Simulation summary

Compound  Symmetry  System  Method  Result  expt.
hexagonal NaSrBi  P-62m, hexagonal  -  r2SCAN+rVV10  density 5.37 g/cm3; energy relative to competing phases -76 meV atom⁻¹; cohesive energy 2.79 eV/atom  -
tetragonal Rb2PdF4  P4/mmm, tetragonal  -  r²SCAN  volume 20.9 Å³ per atom  -
hexagonal YSeH  P-6m2, hexagonal  -  GGA-PBEsol  volume 16.0 Å³ per atom  -
orthorhombic Cs2CdGe4  Imm2, orthorhombic  -  r2SCAN, of the electrons alone, at long wavelengths  birefringence Δn 0.948; real part of the refractive index 2.484  -
zincblende beryllium telluride  -  P = 2 GPa  LDA  Voigt–Reuss–Hill shear modulus 45.15 GPa; polycrystalline Young's modulus (Hill) 112.1 GPa; elastic stiffness c11 115.9 GPa; elastic stiffness c12 50.69 GPa; elastic stiffness c44 56.15 GPa  BeTe (F-43m): C11 89 GPa (film, Raman frequencies of folded acoustic phonons)
B1 caesium chloride  -  (2 1 0) slab  r2SCAN+rVV10  surface energy σ 0.23 J m-2  -
cubic MgCNi3  Pm-3m, cubic  under biaxial strain of -2% in the (001) plane  GGA-PBEsol  product of resistivity and electron mean free path along the c direction 10.38 10⁻¹⁶ Ω m²; energy relative to the unstrained structure 10.99 meV atom⁻¹; average in-plane normal stress (+ tensile, − compressive) -8.661 GPa  -
cubic TiPtSi  F-43m, cubic  -  GGA-PBEsol  density 9.052 g/cm3; mean nearest-neighbor separation 2.528 angstrom; a-axis length 5.837 angstrom; average nearest-neighbor distance at the 4-coordinate Ti site 2.528 angstrom  -